Computed values

C6H6S6 [P21/c], +1.6% uniaxial strain along [010] | HSE06+D3 | calculated lowest direct bandgap 3.554 eV | harmonic mean of the directional hole effective masses 4.066 m_0 | E(ε) − E(0) 0.074 meV per atom | uniaxial stress (tension positive) 0.242 GPa
Ca3GeSe4 [Pmm2] | r2SCAN+rVV10 | calculated bandgap energy 1.26 eV
magnesium gold germanide (Mg₃Au₂Ge) [#123] | r2SCAN meta-GGA | Mg–Au nearest-neighbor distance 2.83 Å | Mg–Ge nearest-neighbor distance 2.91 Å
Pd on AlSb(001) | r2SCAN meta-GGA | specific interfacial energy -2.40 J m⁻²
ThCN [#12] | r2SCAN meta-GGA | B/G 2.89 | longitudinal wave speed c_L 4.30 km/s | speed of sound (transverse waves) 2.09 km/s | v_m 2.35 km/s | characteristic Debye temperature Θ 272 K | theoretical minimum κ_L 0.71 W/m·K
manganese vanadium oxide (MnV₂O₆) [#15] | HSE06 hybrid DFT | calculated min. direct gap 2.73 eV [observed: MnV2O6 (C2/m): smallest direct gap = 1.44 eV (powder, diffuse reflectance)]
barium manganese oxide (Ba₄Mn₂O₇) [#64], at 300 K | r2SCAN+U | phonon frequency below which 50% of the heat is carried 48 cm⁻¹ | phonon frequency below which 90% of the heat is carried 125 cm⁻¹
nickel silver fluoride (NiAgF₄) [#12], on the lattice of PdAgF4 | HSE06 hybrid DFT | maximum spin magnetic moment on a single atom 0.979 μB
tantalum niobium vanadium nitride (TaNbVN₃) [#8] | r2SCAN+SOC | formation energy from the elements -1.30 eV/atom
Pnma SrSnO3(010) on P-4m2 Si3Ge(110) [diamond structure (100)] | r2SCAN+rVV10 | shortest film–substrate distance 1.73 Å | interface dipole Δ -0.94 eV
Ti₃Pt₂Au intermetallic [#123] | r2SCAN meta-GGA | incompressibility 187 GPa
FrSr₂AtO₆ [#146] | r2SCAN meta-GGA | At–O nearest-neighbor distance 2.01 Å | Sr–O nearest-neighbor distance 2.42 Å | Fr–O nearest-neighbor distance 2.88 Å
Cr₂Te₂Se [#166] | r2SCAN+rVV10 | ⟨q_Bader⟩(Cr) 1.06 e | ⟨q_Bader⟩(Te) -0.50 e | ⟨q_Bader⟩(Se) -1.12 e
CaSc4Pt5 [P4/mmm] | r2SCAN meta-GGA | DOS at the Fermi level 0.48 per eV per atom
C₆H₃Cl₂NO₂ [#11], at 4 GPa | HSE06+D3(BJ) | average volume per atom 10.5 Å^3/atom [observed: C6H3Cl2NO2 (P21/m) at ambient pressure: volume = 13.26 Å³/atom (293 K, diffraction)]
Ge3Si11 [R3m], +2.4% uniaxial strain along [1-100] | PET-OMat-S (machine-learned potential) | lowest optical phonon frequency at Γ (imaginary shown as negative) 53.16 cm⁻¹
Au₂Al₂Bi intermetallic [#139] | r2SCAN meta-GGA | volume-specific absorption cross-section σ_abs/V of a small sphere in H₂O (400–700 nm) 11 μm²/μm³ | volume-specific absorption cross-section σ_abs/V of a small sphere in H₂O (700–1350 nm) 2.7 μm²/μm³
barium strontium iridium oxide (BaSr₂IrO₆) [#14] | r2SCAN meta-GGA | AFM–PM transition temperature T_N 38 K | mean-field estimate of the ordering temperature 57 K | Curie-Weiss temperature θ_CW -109 K | magnon bandwidth 14 meV | maximum spin-wave velocity 11 km/s | spin-wave velocity along the slowest direction 4.1 km/s
(C6H10N2)Cl2 [P-1] | r2SCAN+rVV10 | elastic constant C11 22.1 GPa | elastic constant C12 16.2 GPa | elastic constant C13 21.5 GPa | elastic constant C22 40.5 GPa | elastic constant C23 26.8 GPa | elastic constant C33 41.3 GPa
La₃SbS₆ [#36], Sb-on-S antisite defect (Sb_S), site 8b at 0.16 0.24 0.78, in the growth that favours it most | r2SCAN+rVV10 with HSE06 band edges (remark: further charges may be stable) | formation energy (charge 0, Fermi level at VBM) 1.92 eV | formation energy (charge -1, Fermi level at VBM) 2.92 eV
PdNiSn intermetallic [#129] | HSE06 hybrid DFT | electronic density of states near the Fermi level (within about 0.2 eV) 0.162 states/eV per atom
barium zirconium titanium oxide (Ba₄ZrTi₃O₁₂) [#107] | G₀W₀@r2SCAN | G0W0 Fermi surface complexity factor for electrons 2.1 | G0W0 electron effective mass along the lightest direction 0.47 m_0 | G₀W₀ conduction-band effective mass in the heavy-mass direction 7.54 m_0 | assured n-type complexity factor calculated with G0W0 2.1 | assured electron density-of-states effective mass (G0W0) 1.13 m_0
KZn4P3 [R-3m], Ga substituting for Zn (4-fold site), 1 in 16 | PET-OMat-S (machine-learned potential) | substitutional energy 0.45 eV
SrBi2O4 [C2/m], Ge on Bi's site | the study of a defect (r2SCAN+rVV10, along one configuration coordinate) | FWHM of the defect emission band at 300 K 0.62 eV | Huang-Rhys factor of the defect 25.8